DFT results

Crystal, Symmetry, expt., Method, Remark, Volume [Å³/atom]
KBaHgSb, #215, -, DFT-PBEsol, -, 35
MnCo2In3, P4/mmm, -, DFT-r2SCAN, doubtful, 16
ZnGa₄P₄S, #160, -, vdW-DF2, -, 22
Ca₂LaNi, #99, -, vdW-DF-cx, -, 29
K₃Nb₂Se₁₁, #14, -, r²SCAN+rVV10, -, 28
Tl2AgNpCl8, P2/m, -, r²SCAN+rVV10, -, 30
barium hexaboride (BaB₆), #221, volume = 11.11 Å³/atom (diffraction), revTPSS, -, 11
LaY₂PdPt₂Sn₃, #38, -, DFT-r2SCAN, -, 22
BaSbAs, #6, -, r²SCAN+rVV10, -, 32
Cu₅Se₃, #136, -, r²SCAN+rVV10, -, 17
CoNi₅, #187, -, DFT-r2SCAN, -, 11
SrCdGeS₄, #40, -, r²SCAN+rVV10, -, 24
Sc₃In₄Si₂, #189, -, r²SCAN+SOC, -, 21
K₃Ag₂CdCl₉, #164, -, r²SCAN+rVV10, -, 26
NiMnS₂, #122, -, r²SCAN+rVV10, -, 18
Sc₃RhZn, #63, -, DFT-r2SCAN, -, 19
InGaP2O8, C2, -, DFT-r2SCAN, -, 15
PtSnSe, #29, -, DFT-r2SCAN, -, 21
AlTa₃S₆, #193, -, DFT-r2SCAN, -, 17
R-niobium pentoxide, #12, volume = 14.64 Å³/atom (diffraction), DFT-r2SCAN, -, 14
CuBSe₂, #12, -, DFT-r2SCAN, -, 19
Cu₄SnTe₄, #10, -, r²SCAN+rVV10, -, 25
bismuth sulfate (Bi₂(SO₄)₃), #14, -, DFT-r2SCAN, -, 15
CaAg₂InF₈, #10, -, DFT-r2SCAN, -, 13